Simulation summary

In experiments on ScS (Fm-3m), the Sommerfeld coefficient is 5.16 mJ/(mol K²) (below 9 K, from the specific heat, on a polycrystal).
Task: estimate the r2SCAN with the coupling to phonons result for NaCl-type scandium monosulphide.
Answer: Sommerfeld coefficient γ in r2SCAN, with any correction for spin-orbit coupling 4.56 mJ/(mol K²)

When Zr5Si3 (P63/mcm) is measured, the Sommerfeld coefficient is 23.36 mJ/(mol K²) (low-temperature specific heat).
Q: What does r2SCAN with the coupling to phonons give for Mn5Si3-type Zr5Si3 in P63/mcm?
A: The Sommerfeld coefficient γ in r2SCAN, with any correction for spin-orbit coupling is 8.32 mJ/(mol K²).

As measured, HfN (Fm-3m) has a Sommerfeld coefficient of 2.72 mJ/(mol K²) (B1, low-temperature specific heat) and a superconducting temperature of 6.2 K.
Q: What does Eliashberg theory (on r2SCAN's linear response, with PBEsol's spin-orbit correction) give for rock-salt hafnium(III) nitride?
A: The Sommerfeld coefficient γ in r2SCAN, with any correction for spin-orbit coupling is 2.75 mJ/(mol K²), the superconducting temperature by anisotropic Eliashberg theory in r2SCAN, with any correction for spin-orbit coupling is 14.0 K, the electron-phonon coupling λ is 0.97, the superconducting temperature by isotropic Eliashberg theory is 13.3 K, the spread of the superconducting gap over the Fermi surface in r2SCAN, with any correction for spin-orbit coupling is 49 % and the London penetration depth without defects in r2SCAN, with any correction for spin-orbit coupling is 30 nm.